Calculations on Ba$_2$InUS$_6$ (P2$_1$/c) with r²SCAN (remark: without LO-TO splitting) yield a highest zone-center phonon frequency of 341 cm⁻¹.
With GGA-PBEsol, we obtain for SrSbO$_3$ (C2/m) (remark: without LO-TO splitting) a highest zone-center phonon frequency of 586 cm⁻¹.
With r²SCAN, we obtain for pseudobrookite-type Ga$_2$TiO$_5$ (remark: without LO-TO splitting) a highest zone-center phonon frequency of 841 cm⁻¹.
With MACE-MPA-0 (machine-learned potential), we obtain for CuTa$_2$Sb$_3$ (P$\bar{4}$m2) (remark: without LO-TO splitting) a highest zone-center phonon frequency of 180 cm⁻¹.
Calculations on SrCaPt$_2$Ge$_6$ (Amm2) with GGA-PBEsol (remark: without LO-TO splitting) yield a highest zone-center phonon frequency of 252 cm⁻¹.
Experiment gives SiO2 (rutile (stishovite), P42/mnm) a highest zone-centre phonon of 967 cm⁻¹ (Raman scattering). Calculations on SiO$_2$ (Ibam) with r²SCAN (remark: has imaginary modes; without LO-TO splitting) yield a highest zone-center phonon frequency of 1230 cm⁻¹.
With GGA-PBEsol, we obtain for ZnSnSe3 (R-3) (remark: without LO-TO splitting) a highest zone-center phonon frequency of 242 cm⁻¹.
Calculations on Ti$_2$MoAl$_5$ (Pmmm) with HSE (remark: without LO-TO splitting) yield a highest zone-center phonon frequency of 369 cm⁻¹.